DFT results

| Formula | Symmetry | System | Method | Result | experiment |
|---|---|---|---|---|---|
| TiAlN2 | P4/mmm | - | PET-OMAD-S (machine-learned potential) | elastic modulus C44 162.9 GPa; Poisson's ratio (Voigt–Reuss–Hill average) 0.186; longitudinal sound speed in the polycrystalline material 9.902 km s⁻¹; transverse acoustic velocity vT in polycrystalline form 6.150 km s⁻¹; Debye temperature from elastic wave velocities 971.0 K | - |
| HgMg2S3 | P3m1 | - | PET-OMAD-S (machine-learned potential) | elastic modulus C44 14.62 GPa; Poisson's ratio (Voigt–Reuss–Hill average) 0.371; longitudinal sound speed in the polycrystalline material 4.376 km s⁻¹; transverse acoustic velocity vT in polycrystalline form 1.982 km s⁻¹; Debye temperature from elastic wave velocities 232.5 K | - |
| delafossite copper indium oxide | R3̄m | at p = 6 GPa | PET-OMAD-S (machine-learned potential) | elastic modulus C44 8.66 GPa; Poisson's ratio (Voigt–Reuss–Hill average) 0.415 | - |
| tetragonal zirconium silicon selenide (ZrSiSe) | P4/nmm | - | PET-OMAD-S (machine-learned potential) | elastic modulus C44 77.57 GPa; Poisson's ratio (Voigt–Reuss–Hill average) 0.228; longitudinal sound speed in the polycrystalline material 5.786 km s⁻¹; transverse acoustic velocity vT in polycrystalline form 3.433 km s⁻¹; Debye temperature from elastic wave velocities 432.3 K | - |
| Al2PAs | P-4m2 | - | PET-OMAD-S (machine-learned potential) | elastic modulus C44 50.86 GPa; Poisson's ratio (Voigt–Reuss–Hill average) 0.279; HV (empirical estimate) 5.869 GPa; longitudinal sound speed in the polycrystalline material 6.430 km s⁻¹; transverse acoustic velocity vT in polycrystalline form 3.559 km s⁻¹; Debye temperature from elastic wave velocities 423.7 K | - |
| Pt2CuAl | P4/mmm | - | PET-OMAD-S (machine-learned potential) | elastic modulus C44 96.05 GPa; Poisson's ratio (Voigt–Reuss–Hill average) 0.313; longitudinal sound speed in the polycrystalline material 4.610 km s⁻¹; transverse acoustic velocity vT in polycrystalline form 2.405 km s⁻¹; Debye temperature from elastic wave velocities 335.6 K | - |
| NaZnAs | P4/nmm | - | PET-OMAD-S (machine-learned potential) | elastic modulus C44 21.22 GPa; Poisson's ratio (Voigt–Reuss–Hill average) 0.261; longitudinal sound speed in the polycrystalline material 3.934 km s⁻¹; transverse acoustic velocity vT in polycrystalline form 2.237 km s⁻¹; Debye temperature from elastic wave velocities 272.8 K | - |
| hexagonal MnFe₂Co | P6̄m2 | - | MEAM (force field) | elastic modulus C44 42.19 GPa | - |
| hexagonal WSiC₂ | P6₃mc | - | PET-OMAD-S (machine-learned potential) | elastic modulus C44 48.33 GPa; Poisson's ratio (Voigt–Reuss–Hill average) 0.346; longitudinal sound speed in the polycrystalline material 6.207 km s⁻¹; transverse acoustic velocity vT in polycrystalline form 3.011 km s⁻¹; Debye temperature from elastic wave velocities 446.2 K | - |
| tetragonal WTiC | I4̄m2 | - | PET-OMAD-S (machine-learned potential) | elastic modulus C44 80.35 GPa; Poisson's ratio (Voigt–Reuss–Hill average) 0.311; longitudinal sound speed in the polycrystalline material 5.523 km s⁻¹; transverse acoustic velocity vT in polycrystalline form 2.890 km s⁻¹; Debye temperature from elastic wave velocities 414.0 K | - |
| tetragonal Al₄AsBi₃ | P4̄m2 | - | PET-MAD-S 1.6 (machine-learned potential) | elastic modulus C44 39.04 GPa; Poisson's ratio (Voigt–Reuss–Hill average) 0.252; longitudinal sound speed in the polycrystalline material 3.958 km s⁻¹; transverse acoustic velocity vT in polycrystalline form 2.279 km s⁻¹; Debye temperature from elastic wave velocities 243.0 K | - |
| alpha-quartz beryllium fluoride | - | - | PET-OMAD-S (machine-learned potential) | elastic modulus C44 29.45 GPa; Poisson's ratio (Voigt–Reuss–Hill average) 0.083; longitudinal sound speed in the polycrystalline material 4.602 km s⁻¹; transverse acoustic velocity vT in polycrystalline form 3.103 km s⁻¹; Debye temperature from elastic wave velocities 448.7 K | BeF2 (amorphous): Poisson's ratio 0.147 (298 K), Debye temperature 390 K (low-temperature limit) |
| rhombohedral cadmium germanium nitride (CdGeN₂) | R3̄m | - | PET-OMAD-S (machine-learned potential) | elastic modulus C44 36.49 GPa; Poisson's ratio (Voigt–Reuss–Hill average) 0.325; longitudinal sound speed in the polycrystalline material 5.882 km s⁻¹; transverse acoustic velocity vT in polycrystalline form 2.998 km s⁻¹; Debye temperature from elastic wave velocities 450.6 K | - |
| fcc rhodium metal | - | - | optB88-vdW | elastic modulus C44 180.4 GPa | C44 184 GPa (single crystal) |
| alpha-MoB2 | P6/mmm | on the lattice of NbB2 | PET-MAD-S 1.6 (machine-learned potential) | elastic modulus C44 101.8 GPa; Poisson's ratio (Voigt–Reuss–Hill average) 0.210; longitudinal sound speed in the polycrystalline material 6.720 km s⁻¹; transverse acoustic velocity vT in polycrystalline form 4.073 km s⁻¹; Debye temperature from elastic wave velocities 636.8 K | unstrained MoB2 (phase not stated): Debye temperature 534 K (calorimetric, low temperature, acoustic modes only convention, low-temperature heat capacity) |
| cubic molybdenum (Mo) | Im3̄m | - | DFT-PBEsol | elastic modulus C44 109.8 GPa; Poisson's ratio (Voigt–Reuss–Hill average) 0.301; longitudinal sound speed in the polycrystalline material 6.599 km s⁻¹; transverse acoustic velocity vT in polycrystalline form 3.523 km s⁻¹; Debye temperature from elastic wave velocities 471.3 K | C44 108.9 GPa (298 K, ultrasonic pulse superposition), Poisson's ratio 0.31 (polycrystal, arc-cast), longitudinal speed of sound 6.451 km/s (298 K, quasi-isotropic), transverse speed of sound 3.35 km/s (bcc), Debye temperature 380 K (approximate value) |